First-principles data

O9 Po3 W1 (P-3) / r2SCAN+rVV10 / εs: 30.8
C1 Cd1 F1 K1 O3 (P-6m2) / PBE (remark: doubtful) / εs: 13.5
Cd2 Ge1 O6 Si1 (R3), [0001] axis strained uniaxially by +0.8% / r2SCAN / εs: 12.4
BaLaAgCl6 (barium lanthanum silver chloride) (P3) / r2SCAN+rVV10 / εs: 11.1
ScGaAl2N4 (scandium gallium aluminum nitride) (P-42m), pressure: 5 GPa / PBEsol / εs: 10.1
Fr3BiBr6 (P42/m) / r2SCAN+rVV10 / εs: 8.2
Hf3ZrO8 (P-42m), -3% uniaxial strain along [001], other dimensions held / r2SCAN / εs: 50.4
C1 N2 Zn1 (I-4m2) / HSE06 / εs: 6.6
CsTlF4 (cesium thallium fluoride) (Amm2) / r2SCAN / εs: 7.0
wurtzite GaAs (P6_3mc) / HSE06 / εs: 12.4; vs measured: GaAs (zincblende, F-43m): static permittivity 13.1 (298 K)
LiZnI7 (lithium zinc iodide) (P1) / r2SCAN / εs: 9.5
Ge1 Pt2 Si1 Ti2 (P-4m2) / PBEsol (remark: doubtful) / εs: 23.5
B2 Ga1 N4 Sc1 (Cm), in the unit cell of GaAlB2N4 / PBEsol / εs: 13.3
Al2 As1 Sb1 (Pmn2_1) / PBE (remark: doubtful) / εs: 13.0
LiBr3·H2O (Cm) / r2SCAN+rVV10 / εs: 6.4
NaBeAs (sodium beryllium arsenide) (P6_3/mmc) / r2SCAN+rVV10 / εs: 10.8
O4 Se1 Te1 (P2_1) / r2SCAN+rVV10 / εs: 26.0
AgBiS2 (silver bismuth sulfide) (R-3m) / r2SCAN / εs: 88.2
H1 I1 Li2 O1 (Pnma), [100]–[010] shear strain: +5.4% / PBE / εs: 5.0
CsKO (cesium potassium oxide) (F-43m) / r2SCAN / εs: 11.9
Ba2ZrPbO6 (barium zirconium lead oxide) (Fm-3m) / PBEsol / εs: 48.9
I1 La1 O1 (P4/nmm) / PBEsol / εs: 12.4
Se1 Te2 Tl2 (Pnma) / r2SCAN / εs: 51.5
K2NiF4-type Ba2ZrS4 / r2SCAN+rVV10 / εs: 36.6
Li3VO4 (lithium vanadium oxide) (Pmn2_1), uniaxially strained by +1.6% along [010], zero transverse strain / PBE / εs: 7.2; vs measured: unstrained Li3VO4 (Pmn21): static permittivity 6.65 (powder, microwave dielectric measurement)
3C-AlN / PBE / εs: 8.7; vs measured: AlN (F-43m): static permittivity 8.07 (film, from the ellipsometric dielectric function)
cubic BaZrO3, Pm-3m starting model / r2SCAN / εs: 53.8; vs measured: static permittivity 43 (ceramic, at 1 MHz)
4H-ZnSe (P6_3mc), under biaxial strain of +3.6% in the (0001) plane / PBEsol (remark: doubtful) / εs: 11.1; vs measured: unstrained ZnSe (zincblende, F-43m): static permittivity 9.2
HfPtSi (hafnium platinum silicide) (F-43m), under biaxial strain of -1% in the (110) plane / PBE / εs: 19.2
TlBiTe2 (thallium bismuth telluride) (R-3m) / r2SCAN+rVV10 / εs: 95.3
K2NiTe2 (potassium nickel telluride) (Immm) / r2SCAN+rVV10 / εs: 9.8
AlTaO4 (aluminum tantalum oxide) (P2/c) / r2SCAN / εs: 19.1